Computed values

Au32SeS15 (space group P-43m) was studied in B3LYP, where its calculated band gap with spin-orbit coupling equals 2.87 eV, its density equals 8.96 g/cm³ and its energy above competing phases equals 1 meV/atom. WY$_{2}$ (space group No. 139) was studied in rMS-RPBEl, where its density of states within about 0.2 eV of the Fermi level equals 1.480 states/eV per atom and its mean Fermi velocity equals 3.335 10⁵ m/s. Cu$_{2}$SrO$_{3}$ (space group No. 65) (at a temperature of 600 K) was studied in r²SCAN, where its frequency below which heat is carried (50%) equals 78 cm-1 and its frequency below which heat is carried (90%) equals 256 cm-1. TmRbS$_{2}$ (space group No. 166) was studied in r2SCAN+rVV10, where its vibrational free energy (50 K) equals 30 meV/atom, its vibrational free energy (100 K) equals 25 meV/atom, its vibrational free energy (200 K) equals 4 meV/atom, its vibrational free energy (298 K) equals -27 meV/atom, its vibrational free energy (600 K) equals -167 meV/atom and its vibrational free energy (1000 K) equals -412 meV/atom. VGaF$_{6}$ (space group No. 148) was studied in r2SCAN+U, where its mean Bader charge (Ga) equals 2.24 e, its mean Bader charge (V) equals 2.17 e and its mean Bader charge (F) equals -0.74 e. Ga$_{2}$PdY$_{5}$ (space group No. 55) was studied in r²SCAN, where its colour CIELAB (L*) equals 77, its colour CIELAB (a*) equals 2, its colour CIELAB (b*) equals 7 and its colour CIELAB (C*) equals 7. Within r²SCAN, TaZrSiGe$_{3}$ (space group No. 25) (2/2 SL) is found to have a volume of 16.7 Å³ per atom. TiInCuSe$_{2}$S (space group No. 63) was studied in r²SCAN, where its field gradient Vzz (Cu) equals 1.61 ×10²¹ V/m², its field gradient's asymmetry (Cu) equals 0.64, its quadrupole coupling size (Cu) equals 8.57 MHz, its highest NQR line (Cu) equals 4.57 MHz, its field gradient Vzz (In) equals 1.99 ×10²¹ V/m² and its field gradient's asymmetry (In) equals 0.62. periclase (MgO) was studied in r²SCAN (remark: without LO-TO splitting), where its highest zone-center phonon frequency equals 399 cm⁻¹. In the lab, it shows a highest zone-centre phonon of 396.5 cm⁻¹ (rocksalt, single crystal, 295 K, infrared reflectance). Within PET-OMAD-S (machine-learned potential), the (10-10) surface of Y3CuAl3Ge2 (space group P-62m) (18.1 Å film) is found to have a surface energy of 1.16 J/m². AuBiOSe (space group No. 4) was studied in r2SCAN shifted to the HSE06 gap, where its refractive index at 589 nm (at 24° from c) equals 3.33, its refractive index at 589 nm (at 19° from a) equals 3.59 and its refractive index at 589 nm (along b) equals 3.59. HfCaO (space group No. 156) (spin-restricted) was studied in r²SCAN, where its density equals 7.72 g/cm³, its cohesive energy equals 5.87 eV/atom and its states at Fermi level equals 0.226 per eV per atom. Within HISS, Bi$_{3}$AsSe$_{6}$ (space group No. 160) (+2% equibiaxial strain in (0001), other strain components zero) is found to have a calculated band gap of 0.67 eV. H$_{3}$SBr (space group No. 160) (+3% axial strain in the [1-100] direction) was studied in BEEF-vdW (remark: doubtful: it relaxed to a cell whose proportions differ from the given one's by over 8%; without LO-TO splitting), where its highest zone-center phonon frequency equals 2191 cm⁻¹. Within r2SCAN shifted to the HSE06 gap, Lu$_{2}$Ge$_{2}$O$_{7}$ (space group No. 2) is found to have a refractive index at long wavelengths of 1.87, an electronic permittivity of 3.48, a refractive index at 589 nm of 1.89, a birefringence at long wavelengths of 0.053, a birefringence at 589 nm of 0.055 and a Abbe number of 53. N-type carriers in ferroelectric orthorhombic ZrO$_{2}$ was studied in r2SCAN + SOC, where its Seebeck coefficient at 600 K (doping 1e+18 per cm³) equals -821 μV/K, its Seebeck coefficient at 600 K (doping 1e+19 per cm³) equals -623 μV/K, its Seebeck coefficient at 600 K (doping 1e+20 per cm³) equals -425 μV/K and its Seebeck coefficient at 600 K (doping 1e+21 per cm³) equals -229 μV/K. Within r²SCAN, ordered CuSe$_{1.5}$S$_{0.5}$ (space group No. 6) is found to have a unscreened plasma energy of free electrons of 4.62 eV, a least unscreened plasma energy over polarisations of 4.09 eV, a lowest plasmon of 19.34 eV, a sunlight absorbed by an opaque piece of 52 %, a daylight through a 10 nm film of 58 % and a width of hyperbolic range of 0.00 eV. Within r²SCAN, Cu2Ge (space group P-62m) is found to have a resistivity at 300 K of 16.6 μΩ cm. Within r²SCAN, Sr2Ru7O18 (space group P-1) is found to have an elastic constant (C44) of 82.8 GPa, an elastic constant (C55) of 56.3 GPa, an elastic constant (C66) of 75.7 GPa, an elastic constant (C14) of 9.5 GPa, an elastic constant (C15) of -20.9 GPa and an elastic constant (C16) of -8.9 GPa. Within PET-OMat-S (machine-learned potential), La3BiSe2 (space group P-3m1) is found to have a volume of 31.1 Å³ per atom. AgPdY$_{4}$ (space group No. 216) was studied in r²SCAN, where its reflectance (450 nm) equals 60 %, its reflectance (550 nm) equals 57 %, its reflectance (633 nm) equals 54 % and its reflectance (650 nm) equals 55 %. Within r²SCAN, a neutral Va$_{\mathrm{Zn}}$ center in ordered Mg$_{0.375}$Cd$_{0.375}$Zn$_{0.25}$O (space group No. 38) (32-atom host supercell) is found to have a net spin moment of the cell of 1.9 μB and a largest spin moment on one atom of 0.205 μB. Within r2SCAN+rVV10 with HSE06 band edges, Si$_{3}$Ge(110) [diamond structure (100)] on ZnSiAs$_{2}$(100), fit 2 (remark: not checked against measurements) is found to have a valence offset (film less substrate) of -0.06 eV and a conduction offset (film less substrate) of -0.93 eV. the NbAs(001)/NiSi(011) interface, fit 3 was studied in r2SCAN+rVV10, where its shortest distance across equals 2.37 Å. CoFeRhS4 (space group P4122) was studied in r²SCAN, where its mean Bader basin volume (Co) equals 12.7 Å³, its mean Bader basin volume (Fe) equals 9.7 Å³, its mean Bader basin volume (Rh) equals 13.8 Å³ and its mean Bader basin volume (S) equals 20.7 Å³. In$_{4}$Ag$_{2}$Cu (space group No. 12) was studied in r²SCAN, where its mean Bader charge (Cu) equals -0.33 e, its mean Bader charge (Ag) equals -0.37 e and its mean Bader charge (In) equals 0.27 e. Within r2SCAN+rVV10 with HSE06 band edges, Li$_{2}$S(110) on RbErS$_{2}$(10-14), fit 2 (remark: 4f levels left out) is found to have a valence offset (film less substrate) of -0.323 eV and a conduction offset (film less substrate) of 0.839 eV. the LiF(100)/BaZnF$_{4}$(010) interface was studied in r2SCAN+rVV10, where its work of separation equals 0.536 J/m², its shortest distance across equals 1.93 Å and its interface dipole equals -0.0460 eV. Al$_{8}$ZrC$_{7}$ (space group No. 166) was studied in r²SCAN (remark: without LO-TO splitting), where its highest zone-center phonon frequency equals 877 cm⁻¹. Within r²SCAN, Sn$_{3}$NiY$_{2}$ (space group No. 8) is found to have a states at Fermi level with spin-orbit coupling of 0.65 per eV per atom. PrNaP$_{2}$S$_{6}$ (space group No. 14) was studied in r²SCAN, where its bulk modulus equals 30 GPa. Within HSE06, a Pm$_{\mathrm{Ba}}$ center in orthorhombic Ba$_{2}$SiO$_{4}$ (space group No. 62) (Wyckoff 4c, x = 0.01, y = 0.25, z = 0.19) is found to have a zero phonon line (hole capture at charge 0) of 5.79 eV, a relaxation energy (hole capture at charge 0) of 1.26 eV, a mean phonon energy (hole capture at charge 0) of 47 meV, a classical barrier to nonradiative capture (hole capture at charge 0) of 4.05 eV, an emission peak if radiative (hole capture at charge 0) of 4.52 eV and an emission width at 300 K (hole capture at charge 0) of 0.68 eV.